DFT results

Q: What does r²SCAN give for rhombohedral In$_4$BP$_5$ [R3m, #160]?
A: The calculated density is 4.503 g/cc, the ⟨d$_{NN}$⟩ is 2.383 angstrom, the lattice parameter along the a axis is 4.013 angstrom, the cell parameter along the c axis is 49.57 angstrom and the average of the 4 shortest interatomic distances from the In site is 2.515 angstrom.

Task: estimate the HSE result for monoclinic Na$_2$Y$_2$HfSe$_6$ (sodium yttrium hafnium selenide) [C2/m, #12].
Answer: theoretical E$_g$ 2.27 eV

Task: estimate the r2SCAN+U result for trigonal RbSrUBr$_6$ (rubidium strontium uranium bromide) [P-31c, #163].
Answer: total magnetic moment per atom 0.33 Bohr magnetons per atom

Task: estimate the r²SCAN result for MgNi2-type ZrFe$_2$.
Answer: smallest iron–iron separation d$_{min}$ 2.50 angstrom and Zr–Fe nearest-neighbor distance 2.94 angstrom

Q: What does r²SCAN give for tin-119 Mössbauer spectra of hexagonal Na$_2$AuSn$_3$ intermetallic [P6$_3$/mmc, #194]?
A: The δ$_{IS}$ (Sn, rel. to CaSnO$_3$ or SnO$_2$) is 2.12 mm/s, the quadrupole splitting ΔE$_Q$ of Sn is 0.82 mm/s, the principal component of the electric field gradient at the tin site is -9.95 ×10²¹ V/m² and the asymmetry parameter of the electric field gradient at Sn is 0.02.

Q: What does HSE give for the complex formed by F replacing N and Mg replacing Ga in gallium mononitride (GaN)?
A: The spin magnetic moment in the +1 charge state is 0 Bohr magnetons and the spin magnetic moment in the -1 charge state is 0 Bohr magnetons.

Task: estimate the r2SCAN+rVV10 result for Fm-3m HfB12(100) on P4/nmm Ba2OTe(001).
Answer: shortest interatomic distance across the interface 2.33 angstrom and interface dipole potential 1.91 eV

Q: What does r²SCAN give for ramsdellite-type titanium(IV) oxide (on the lattice of ZrO2)?
A: The theoretical E$_g$ is 3.07 eV.
As measured, unstrained TiO2 (phase not stated) has a band gap of 3.05 eV (above 800 K).

Q: What does MS-B86bl give for Nb5RuSi2 [P-4m2]?
A: The theoretical E$_g$ is 0.00 eV.

Q: What does r²SCAN give for hexagonal Pd$_6$GaSn$_2$ intermetallic [P-62m, #189] (remark: metallic, and in good metals electrons carry most of the heat)?
A: The B/G ratio is 4.14, the longitudinal elastic wave velocity (v$_l$) is 4.24 km/s, the shear wave velocity is 1.81 km/s, the average acoustic velocity is 2.05 km/s, the Debye characteristic temperature is 240 K and the minimum lattice thermal conductivity κ$_{min}$ is 0.68 W m⁻¹ K⁻¹.

Q: What does r²SCAN give for the (201) facet of orthorhombic Ce$_2$NiB$_{10}$ (cerium nickel boride) [Pbam, #55] (terminated by 2 B over B)?
A: The surface energy γ is 1.76 J/m².

Task: estimate the r²SCAN result for the (100) surface of Ba4Mg(CN2)4F2 [P21/c] (ending in N over C, from the bulk band edges).
Answer: surface ionization potential (IP) 5.89 eV

Q: What does r²SCAN give for monoclinic Sc$_6$CS$_5$ [C2/m, #12]?
A: The ρλ along the worst axis is 17.9 ×10⁻¹⁶ Ω m².

Task: estimate the r2SCAN with spin–orbit coupling result for monoclinic NaZnF$_4$ (sodium zinc fluoride) [P2$_1$/c, #14].
Answer: magnetic polarization J (spin only) 0.15 T

Task: estimate the r²SCAN result for ScZrRuAl [P4mm].
Answer: CIELAB lightness L* 81, CIELAB red-green coordinate a* -2, CIE b* 2 and chroma in the CIE L*a*b* colour space 3

Task: estimate the HSE06 with spin–orbit coupling result for conduction electrons in monoclinic tristrontium tungstate (Sr$_3$WO$_6$) [C2/m, #12].
Answer: peak relaxation-time-normalized power factor at 300 K with S at least 100 μV K⁻¹ in absolute value 12 ×10¹⁰ W/(m K² s)

Task: estimate the r²SCAN result for orthorhombic Na$_2$Mg$_3$(SO$_4$)$_3$(OH)$_2$·4H$_2$O [Cmc2$_1$, #36].
Answer: second-order elastic constant C$_{44}$ 27.9 GPa, second-order elastic constant C$_{55}$ 26.9 GPa and second-order elastic constant C$_{66}$ 11.0 GPa

Q: What does HSE give for Cs3Nb2Cl9 [P63/mmc]?
A: The theoretical E$_g$ is 1.29 eV.

Task: estimate the r²SCAN result for trigonal Rb$_3$LaSb$_2$O$_8$ [P-3m1, #164].
Answer: average Bader charge of Rb 0.86 e, average Bader charge of La 2.23 e, average Bader charge of Sb 2.80 e and average Bader charge of O -1.30 e

Q: What does r2SCAN with HSE06 band edges give for Al replacing Mg in orthorhombic magnesium chromate(VI) (MgCrO$_4$) [Cmcm, #63] (remark: further charges may be stable)?
A: The PL band width W(300 K) for hole capture by the 0 state is 0.64 eV.

Task: estimate the r²SCAN result for tetragonal CaYRhAg intermetallic [P4mm, #99].
Answer: unscreened plasma energy of the conduction electrons 4.91 eV, minimum unscreened ħω_p over polarizations 4.65 eV, lowest plasmon excitation energy 10.96 eV, −ε$_1$/ε$_2$ at 633 nm 0.70, α$_s$ (opaque sample) 37 % and luminous transmittance of a 10 nm thick film 44 %

Task: estimate the HSE result for orthorhombic rubidium permanganate (RbMnO$_4$) [Pnma, #62].
Answer: average volume per atom 18.3 Å³ per atom
Measurements on it find a volume of 17.42 Å³/atom (diffraction).

Q: What does r2SCAN with spin–orbit coupling give for orthorhombic Sr$_2$FeIr$_2$ intermetallic [Immm, #71]?
A: The orbital moment of Fe for c-axis magnetisation is 0.084 Bohr magnetons.

Q: What does r2SCAN+U and HSE06 give for monoclinic Sr$_6$Co$_5$O$_{15}$ (strontium cobalt oxide) [C2, #5]?
A: The ω$_{LO}$,max is 671 cm-1.